Task: estimate the MS-PBEl result for Ta2W2MoN5 [P3m1] (+0.8% uniaxial strain along [0001]).
Answer: volume 10.5 Å³/atom

Task: estimate the r2SCAN+D3 result for CrB-type scandium monosilicide.
Answer: volume 17.8 Å³/atom

Q: What does r2SCAN+U give for Lu2MgFeO6 [P-1]?
A: The volume is 11.0 Å³/atom.

Task: estimate the r2SCAN result for Sc4Co3Sb4 [Pm].
Answer: volume 19.6 Å³/atom

Task: estimate the HSE06 result for Al2Te3 (aluminum telluride) [Imm2].
Answer: volume 32.6 Å³/atom

Task: estimate the r2SCAN+rVV10 result for BiAsO3 [P21/m].
Answer: volume 16.1 Å³/atom

Q: What does r2SCAN give for Fe4Ni5Zn [Pmmm]?
A: The volume is 11.3 Å³/atom.

Q: What does r2SCAN give for Sr4Zn [I4/mmm]?
A: The volume is 44.7 Å³/atom.

Q: What does r2SCAN give for Ba2CN2Cl2 [C2/m]?
A: The volume is 24.9 Å³/atom.

Q: What does LDA give for HgZn4Se4Te [Imm2]?
A: The volume is 24.1 Å³/atom.

Q: What does HSE06 give for CsMgZn3Bi3 [Pmm2]?
A: The volume is 31.1 Å³/atom.

Q: What does HSE06 give for Na2ZnO2 [I4/mmm]?
A: The volume is 14.6 Å³/atom.

Q: What does HSE06 give for In3Al2P2As3 [R3m] (+0.5% biaxial strain in the (0001) plane)?
A: The volume is 25.3 Å³/atom.

Task: estimate the r2SCAN result for Fe3Pt4Al [Pmmm].
Answer: volume 14.0 Å³/atom

Q: What does r2SCAN give for SmCu4Al8 [I4/mmm]?
A: The volume is 15.1 Å³/atom.

Task: estimate the r2SCAN result for double perovskite Ba2MgTeO6.
Answer: volume 13.5 Å³/atom

Task: estimate the r2SCAN result for MgV2O6 [Amm2].
Answer: volume 14.8 Å³/atom
In the lab, MgV2O6 (C2/m) shows a volume of 11.28 Å³/atom (diffraction).

Task: estimate the r2SCAN result for CsZrF5 [P4/mmm].
Answer: volume 21.9 Å³/atom

Task: estimate the r2SCAN+rVV10 result for FeTaTe2 [P21/c].
Answer: volume 23.5 Å³/atom

Task: estimate the r2SCAN result for Dy7Ir2Te2 [Imm2].
Answer: volume 26.6 Å³/atom

Q: What does r2SCAN+rVV10 give for C14H12CdN4O2S2 [P-1]?
A: The volume is 11.3 Å³/atom.

Q: What does MACE-MPA-0 (a learned potential that was trained on PBE), at its own relaxed structure and not DFT's give for pyrite-type manganese ditelluride [Pa-3]?
A: The volume is 25.0 Å³/atom.
Measurements on it find a volume of 27.89 Å³/atom (diffraction).

Q: What does r2SCAN give for CaDy3CrMn3B16 [Pm]?
A: The volume is 9.7 Å³/atom.

Task: estimate the r2SCAN result for La2YMnS5 [Cmc21].
Answer: volume 22.7 Å³/atom

Task: estimate the r2SCAN result for MgRu2B2 [P4/mbm].
Answer: volume 10.6 Å³/atom

Q: What does MACE-MPA-0 (machine-learned potential) give for CrNi5P [P4/mmm]?
A: The volume is 11.6 Å³/atom.

Q: What does PBEsol give for Cd5ZnSTe5 [P3m1]?
A: The volume is 31.2 Å³/atom.

Q: What does r2SCAN+U give for a random mixed crystal of Ni0.875Zn0.125O [Fm-3m]?
A: The volume is 9.2 Å³/atom.

Task: estimate the r2SCAN+rVV10 result for K2BaSrBr6 [P21/c].
Answer: volume 37.3 Å³/atom

Q: What does r2SCAN give for GaAl4SbAs4 [Imm2] (at 6 GPa)?
A: The volume is 22.3 Å³/atom.

Q: What does r2SCAN give for Mg3Rh4As [I4/mmm]?
A: The volume is 14.3 Å³/atom.

Q: What does PBEsol give for IrNiGe4 [P4/mmm]?
A: The volume is 16.1 Å³/atom.